{"formula": "Mg3(BO3)(OH)3", "sg": "P63/m", "case": "CB electrons", "xc": "HSE06 + SOC", "maximum PF/τ at 300 K [×10¹⁰ W/(m K² s)]": 3.4, "maximum PF/τ at 600 K [×10¹⁰ W/(m K² s)]": 8.2, "maximum PF/τ at 900 K [×10¹⁰ W/(m K² s)]": 12}
{"formula": "ZrTa2Ga4", "sg": "I4/mmm", "xc": "r²SCAN", "remark": "metallic, and in good metals electrons carry most of the heat", "electronic thermal conductivity κe at 300 K estimated using the Wiedemann-Franz law [W m-1 K-1]": 19, "ratio of bulk modulus to shear modulus": 1.69, "compressional wave velocity [km s⁻¹]": 5.15, "shear-wave speed cs [km s⁻¹]": 2.96, "average speed of sound [km s⁻¹]": 3.29, "Debye temperature θD [K]": 381, "glass limit of κ_lat [W m-1 K-1]": 0.93}
{"formula": "CuAlN2", "sg": "I-42d", "xc": "r2SCAN+rVV10", "V/N [A^3/atom]": 10.6}
{"formula": "niobium trisulphide", "sg": "P21/c", "case": "Cl substituting for S (Cl_S), Wyck. 4e, frac. coords [0.13, 0.07, 0.92]", "xc": "r2SCAN+rVV10 with HSE06 band edges", "(+/0) charge transition level above the VBM [eV]": 0.39, "(+/0) charge transition level below the CBM [eV]": 0.71, "(0/-) charge transition level above the VBM [eV]": 0.67, "(0/-) charge transition level below the CBM [eV]": 0.43}
{"formula": "pyrochlore yttrium dititanate", "xc": "HSEsol", "bulk elastic modulus [GPa]": 218, "lab value": "bulk modulus = 204 GPa (high-pressure X-ray diffraction)"}
{"formula": "SbGaF6", "sg": "R-3", "xc": "r²SCAN", "remark": "doubtful", "average electron effective mass [m_e]": 0.70}
{"formula": "CrMn2FeN", "sg": "P4/mmm", "xc": "r2SCAN + SOC", "orbital moment of N for c-axis magnetisation [Bohr magnetons]": 0.003}
{"formula": "K6CdO4", "sg": "P63mc", "xc": "r²SCAN", "principal EFG component Vzz at the Cd site [×10²¹ V/m²]": -1.25, "η of the EFG at Cd": 0.00}
{"formula": "RbCuRuCl6", "sg": "C2", "xc": "r2SCAN+rVV10 shifted to the HSE06 gap", "direct absorption onset at α = 10 μm⁻¹ [eV]": 1.80, "optical absorption coefficient for vertical transitions at a wavelength of 589 nm [per μm]": 22, "maximum theoretical PV efficiency for a 0.5-micrometer-thick absorber (direct absorption only) [%]": 19.3}
{"formula": "SnP4O12", "sg": "Pbcn", "xc": "r2SCAN + SOC", "spin splitting of the valence band [meV]": 0.00, "valence-band spin-splitting coefficient α [eV Å]": 0.00, "spin-orbit-induced spin splitting in the conduction band [meV]": 0.00, "linear spin-splitting coefficient of the conduction band [eV Å]": 0.00}
{"formula": "double perovskite Ba2YSbO6", "sg": "Fm-3m", "xc": "r²SCAN", "electron occupation of the 5p subshell per barium atom": 5.9, "occupied Ba 5p band center relative to the valence band maximum [eV]": -10.66, "electron occupation of the 4d subshell per yttrium atom": 1.4, "occupied Y 4d band center relative to the valence band maximum [eV]": -2.43, "electron occupation of the 5s subshell per antimony atom": 0.7, "occupied Sb 5s band center relative to the valence band maximum [eV]": -7.22}
{"formula": "LiSr2PO", "sg": "P4/mmm", "xc": "HSE06", "V/N [A^3/atom]": 20.4}